SrAgSb (P63/mmc, Z = 2, diffraction) | measured | volume of the unit cell 168 Å³
C5H2I (P21/c, 32 atoms per cell, 150 K, diffraction) | measured | volume of the unit cell 500 Å³
GeO2 (alpha-quartz type, P3221, Z = 3, 300 K, diffraction) | measured | volume of the unit cell 122 Å³
FeCr2O4 (chromite, Fd-3m, 56 atoms per cell) | measured | volume of the unit cell 589 Å³